Simulation summary

We ran r2SCAN+rVV10 on C$_2$H$_{30}$MgO$_{18}$S$_2$ (space group R-3) and found that its electron density of states mass is 0.57 m_e, its effective density of conduction states at 300 K is 1.1e+19 per cm³, its distance to the next conduction band is 1.94 eV, its hole mass is 47 m_e, its hole density of states mass is 17 m_e and its effective density of valence states at 300 K is 1.7e+21 per cm³.

When SrRuF6 (space group P-1) is calculated with r²SCAN, the energy above hull is 0.0 meV/atom, the cohesive energy is 4.54 eV/atom and the density is 4.89 g/cm³.

When CrNiF$_6$ (space group R-3) is calculated with HSE06, the formation energy is -2.6 eV per atom.

When electrons in ZnSeO$_4$ (space group Cmcm) is calculated with HSE06+SOC, the Seebeck coefficient at 600 K (doping 1e+18 per cm³) is -463 μV/K, the Seebeck coefficient at 600 K (doping 1e+19 per cm³) is -269 μV/K and the Seebeck coefficient at 600 K (doping 1e+20 per cm³) is -104 μV/K.

As measured, ZrSiO4 (I41/a) has a volume of 9.81 Å³/atom (diffraction). When scheelite-type ZrSiO$_4$ is calculated with r²SCAN, the volume is 10 Å³ per atom.

When NaSrSb (space group F-43m) is calculated with HSE06, the computed band gap is 2.2 eV.

We ran HSE06 on tetragonal CoPtAg2Al4 (space group P4mm, no. 99) and found that its computed band gap is 0.0 eV.

Experiment gives unstrained BeS (F-43m) a band gap of 5.5 eV. When BeS (space group F-43m) (on the lattice of BeSe) is calculated with DD-r2SCANH, the computed band gap is 5.1 eV.

We ran HSE06+SOC on holes in CaIr2P2 (space group P3221) and found that its Seebeck coefficient at 300 K (doping 1e+18 per cm³) is 603 μV/K, its Seebeck coefficient at 300 K (doping 1e+19 per cm³) is 406 μV/K, its Seebeck coefficient at 300 K (doping 1e+20 per cm³) is 224 μV/K and its Seebeck coefficient at 300 K (doping 1e+21 per cm³) is 78 μV/K.

When Mn$_\text{Sn}$ in ilmenite-type MgSnO$_3$ (in the growth limit that most favours this defect) is calculated with r2SCAN with HSE06 band edges, the formation energy with Fermi level at valence band top (charge +1) is -0.49 eV, the formation energy with Fermi level at valence band top (charge 0) is 0.42 eV, the formation energy with Fermi level at valence band top (charge -1) is 4.20 eV and the formation energy with Fermi level at valence band top (charge -2) is 8.75 eV.

When V5Pd4Au6 (space group C2/m) (double counting: fixed, bands: r2scan, kelvin: 600) is calculated with r2SCAN+DMFT at 600 K with a fixed double counting, the magnetic ions' share of the states at the poorer edge of the gap by DMFT, taken as 0 if there is no gap or a wide band sets it is 0.00 %.

In the lab, unstrained CuInS2 (I-42d) shows a = 5.523, c = 11.125 Å (single crystal, powder X-ray diffraction). In the lab, unstrained CuInS2 (roquesite, I-42d) shows a density of 4.8 g/cm³ (given as specific gravity). When roquesite (CuInS$_2$) (-3% equibiaxial strain in (001)) is calculated with r²SCAN, the lattice constant a is 5.356 Å, the lattice constant c is 11.57 Å, the density is 4.854 g/cm³, the mean distance to the nearest neighbour is 2.341 Å, the shortest distance from In to its first shell of neighbours is 2.477 Å and the longest distance from In to its first shell of neighbours is 2.477 Å.

We ran r²SCAN on PtAuZn (space group P2/m) and found that its field gradient Vzz (Zn) is -1.37 ×10²¹ V/m², its field gradient's asymmetry (Zn) is 0.35, its quadrupole coupling size (Zn) is 4.05 MHz and its highest NQR line (Zn) is 1.19 MHz.

We ran r2SCAN+SOC on LiTiTe$_2$ (space group P-3m1) and found that its orbital moments (spins along a, Ti) is -0.020 μB.

Experiment gives unstrained Ag3AuSe2 (I4132) a volume of 20.52 Å³/atom (diffraction). When Ag$_3$AuSe$_2$ (space group R32) ([11-20] axis strained uniaxially by -1%) is calculated with HSE06, the volume is 23 Å³ per atom.

We ran HSE06 on Rb$_3$HgCl$_5$ (space group I4/mcm) and found that its computed band gap is 3.9 eV.

When MgPd$_5$Te (space group P4/mmm) is calculated with r²SCAN, the computed band gap with spin-orbit coupling is 0.00 eV.

When BaIn3Bi2 (space group C2/m) is calculated with r2SCAN+rVV10, the plasma frequency is 3.17 eV, the rms Fermi velocity is 5.00 ×10⁵ m/s, the resistivity times mean free path is 27.3 ×10⁻¹⁶ Ω m², the lowest plasma frequency is 2.31 eV, the highest plasma frequency is 3.59 eV and the resistivity times mean free path along best axis is 22.3 ×10⁻¹⁶ Ω m².

When WO$_3$ (space group Pbcn) (uniaxial [100] strain of +1%, laterally clamped) is calculated with r²SCAN, the lowest optical phonon at the zone centre (negative if imaginary) is -35.98 cm⁻¹.

We ran r²SCAN on Zr$_5$S$_8$ (space group R-3m) and found that its bulk modulus is 75 GPa.

We ran r2SCAN+rVV10 and r2SCAN on BaAg$_2$SnSe$_2$S$_2$ (space group C2) and found that its elastic constant (C11) is 60.9 GPa, its elastic constant (C12) is 31.5 GPa, its elastic constant (C13) is 34.1 GPa, its elastic constant (C22) is 51.1 GPa, its elastic constant (C23) is 33.7 GPa and its elastic constant (C33) is 72.6 GPa.

When GaGeBr (space group Cmcm) is calculated with r2SCAN+SOC, the valence spin splitting is 0.00 meV, the valence spin splitting coefficient α is 0.00 eV Å, the conduction spin splitting is 0.00 meV and the conduction spin splitting coefficient α is 0.00 eV Å.

When Ni2GaTe3 (space group P-3m1) is calculated with r2SCAN+rVV10, the states at the Fermi level is 0.34 per eV per atom.

When Y$_3$PN$_5$ (space group I4/mcm) is calculated with r²SCAN, the log moment slope with log volume is 0.13 and the hydrostatic bulk modulus is 167 GPa.